{"formula": "tetragonal BaTiO3", "sg": "P4mm", "observed": "formation enthalpy -1660 kJ/mol (298 K, Barin's thermochemical tables)", "xc": "vdW-DF2", "formation energy [eV/atom]": -3.44}
{"formula": "ZnS2", "sg": "Pa-3", "xc": "r2SCAN", "formation energy [eV/atom]": -0.52}